Task: estimate the rVV10 result for alpha-Ta$_{2}$C (P$\bar{3}$m1).
Answer: ΔE$_{f}$ -0.53 eV/atom
Experimentally, it has a formation enthalpy of -200.4 kJ/mol (powder, 298 K, torsion-effusion CO equilibrium pressures at 1740-1900 K).